## Co1 Ni6 O7 in R3m
r²SCAN+U results
theoretical density: 6.54 g/cc
energy relative to competing phases: 54 meV per atom

## Cl5 Rb1 in Fmm2
DFT (r2SCAN) results
magnetization M: 0.0 Bohr magnetons per atom

## Ga1 I3 Mg1 in R-3
hybrid DFT (HSE06) results
calculated direct gap E<sub>g</sub>^dir: 3.33 eV

## As1 Li3 Mn2 Te2 in P4/nmm
r²SCAN+rVV10 results
enthalpy of formation: -0.8 eV per atom

## Bi1 C1 Ga1 S1 in R3m, isolated sheet, 2L
SevenNet-l3i5+D3(BJ) (machine-learned potential) results
cleavage energy E<sub>cl</sub>: 0.4 J m⁻²

## thortveitite-type Mn<sub>2</sub>P<sub>2</sub>O<sub>7</sub>
DFT (r2SCAN) results
largest atom-resolved magnetic moment: 4.22 Bohr magnetons
saturation magnetization: 0.00 T
energy gain of the FM state over the most stable alternative spin configuration: -3 meV per magnetic atom

## MgCd2O3 in P3m1, (11-20) surface, 7.0 Å film
hybrid DFT (HSE06) results
CBM depth below vacuum: 4.2 eV

## Al1 Cs1 I4 in I-42m
r²SCAN+rVV10 results
theoretical density: 3.70 g/cc
energy relative to competing phases: 32 meV per atom
cohesive energy: 2.87 eV per atom

## As7 Cl2 Ga9 S2 in Pmn2<sub>1</sub>
hybrid DFT (HSE06) results
calculated energy gap: 1.4 eV

## Hf4 La3 Lu1 O14 in R-3m, element: Lu
r²SCAN, harmonic results
softest optical mode frequency at the Γ point (r2SCAN, negative for an unstable mode): -93 cm-1
r2SCAN frequency of the highest-lying Γ phonon before the LO-TO correction: 771 cm-1
lowest phonon frequency at cell-doubling wave vectors from r2SCAN (negative values denote imaginary modes): -87 cm-1
largest imaginary phonon frequency (r2SCAN, given as negative, 0 if none): -93 cm-1
maximum phonon frequency (r2SCAN): 776 cm-1

## Si in I4/mcm
DFT (r2SCAN) results
theoretical density: 2.06 g/cc
energy relative to competing phases: 159 meV per atom
measured: Si (cubic, Fd-3m): density = 2.328 g/cm³ (300 K)

## CsI in Fm-3m
GW (G0W0@PBE) results
calculated E<sub>g</sub> (direct): 6.017 eV
measured: CsI (Pm-3m): band gap = 6.2 eV

## F5 Pa1 in I422
hybrid DFT (HSE06) results
calculated energy gap: 4.5 eV

## Si2 Te1 in Cmcm
rev-vdW-DF2 results
enthalpy of formation: 0.0 eV per atom

## Sc2MnRh5B2 in P4/mbm
DFT (r2SCAN) results
theoretical density: 8.53 g/cc
energy relative to competing phases: -64 meV per atom
cohesive energy: 5.94 eV per atom
N(E<sub>F</sub>): 0.36 per eV per atom

## Sc2InN3 in I4/mmm, +0.75% biaxial strain in the (001) plane
PBE0 results
calculated energy gap: 2.3 eV